Benchmark for spinel Sn3N4 (Fd-3m)

Density. Calculations give 7.42 g/cm³ with DFT-r2SCAN, 7.659 g/cm³ with DFT (LDA), 7.47 g/cm³ with r2SCAN+rVV10, 7.406 g/cm³ with DFT-PBEsol, 7.167 g/cm³ with DFT-PBE, 7.51 g/cm³ with r2SCANh and 7.51 g/cm³ with DFT-HSE06. In the lab it is 7.42 g/cm³ (γ, spinel).

Band gap. Calculations give 0.92 eV with DFT-r2SCAN, 0.96 eV with rSCAN, 1.93 eV with B3LYP, on the r2SCAN structure, 0.42 eV with OFR2, 1.43 eV with mBJ, 2.29 eV with PBE0, on the r2SCAN structure, 1.14 eV with LAK, 0.97 eV with r2SCAN+rVV10, corrected for spin-orbit coupling, 0.48 eV with DFT-PBEsol, 0.97 eV with r2SCAN+rVV10, 1.66 eV with DD-RSH-CAM with spin-orbit coupling, on the r2SCAN structure, 2.34 eV with PBE0, 0.00 eV with rVV10 and 0.49 eV with DFT (LDA). In the lab it is 1.6 eV (powder, soft X-ray absorption and emission spectroscopy) and 1.55 eV (γ, spinel).

Bulk modulus. Calculations give 137 GPa with BLYP, 192 GPa with r2SCAN+D4, 187 GPa with DFT-r2SCAN, 197 GPa with DFT-HSE06, 170 GPa with PBE+D3, 198 GPa with r2SCANh, 180.9 GPa with DFT (LDA), 191.5 GPa with PET-MAD-S 1.6+D3(BJ) (machine-learned potential), 193 GPa with r2SCAN+D3, 199 GPa with PBE0, 185 GPa with SCAN, 176.7 GPa with DFT-PBEsol, 186.6 GPa with PET-MAD-S 1.6 (machine-learned potential) and 159.1 GPa with DFT-PBE. Experiment gives 149 GPa (γ, spinel, equation of state) and 158 GPa (powder, high-pressure X-ray diffraction in argon).

Lattice constant a. Calculations give 8.996 Å with PBE0, 9.201 Å with RPBE, 8.942 Å with DFT (LDA), 9.139 Å with DFT-PBE, 9.042 Å with DFT-PBEsol, 9.347 Å with vdW-DF2, 8.953 Å with r2SCAN0, 9.161 Å with BEEF-vdW, 9.183 Å with revPBE, 9.001 Å with r2SCANh, 9.098 Å with rev-vdW-DF2, 9.046 Å with DFT-r2SCAN, 8.999 Å with DFT-HSE06 and 9.091 Å with optB86b-vdW. Experiment gives 9.037 Å (powder, neutron diffraction), 9.033 Å (powder X-ray diffraction) and 9.014 Å (powder X-ray diffraction).

Shear modulus. Calculations give 93.64 GPa with DFT-PBE, 109 GPa with LAK, 120 GPa with r2SCAN0, 78.47 GPa with SevenNet-l3i5+D3(BJ) (machine-learned potential), 88.8 GPa with BLYP, 107 GPa with DFT-r2SCAN, 94.45 GPa with PET-OMat-S (machine-learned potential), 98.34 GPa with DFT-PBEsol, 92.8 GPa with BEEF-vdW, 99.4 GPa with AM05, 112 GPa with PBE0, 111.6 GPa with DFT-HSE06, 104 GPa with DFT (LDA) and 96.4 GPa with PBE+D3. In the lab it is 64 GPa (γ, spinel, nanoindentation).